Fe₂HfSi₂ (Pbcm), (100) facet
functional: r2SCAN
vacuum work function: 5.17 eV

omega-phase zirconium, (11-20) facet
functional: r²SCAN+D4
vacuum work function: 4.20 eV
expt.: Zr (α, P63/mmc): work function = 4.05 eV

PdPtGe (P3m1), (11-20) surface, 8.1 Å film
functional: r2SCAN
vacuum work function: 4.82 eV

NbMn2P12 (C2/c), (001) surface, ending in P over Mn
functional: r2SCAN
vacuum work function: 4.82 eV

ferrite (iron), (110) facet
functional: r2SCAN
vacuum work function: 4.87 eV
expt.: work function = 5.12 eV ((110) face)

Au3In (Pmmn), (001) surface, 5.1 Å film
functional: r²SCAN+SOC
vacuum work function: 4.76 eV

CaLaSi₂ (Cmcm), (001) facet, 16.4 Å thin film
functional: r2SCAN
vacuum work function: 3.69 eV

Pd₅Te (C2/m), (001) facet, top layer Pd, then Pd and Pd
functional: r2SCAN
vacuum work function: 4.83 eV

Fe₇N₂Sn (P4/mmm), (101) facet, top layer a half layer of FeSn, then Fe₂N
functional: r2SCAN
vacuum work function: 4.29 eV

Au₄La₃ (R-3), (14-50) facet
functional: r2SCAN
vacuum work function: 3.04 eV

Si₂Te, Si_Te⁰ in a sheet, periodic cell with 24 atoms
functional: optB86b-vdW
remark: doubtful
vacuum work function: 4.18 eV

La4As3O4 (Amm2), (100) surface, ending in half a plane of LaO over As
functional: r2SCAN
vacuum work function: 2.74 eV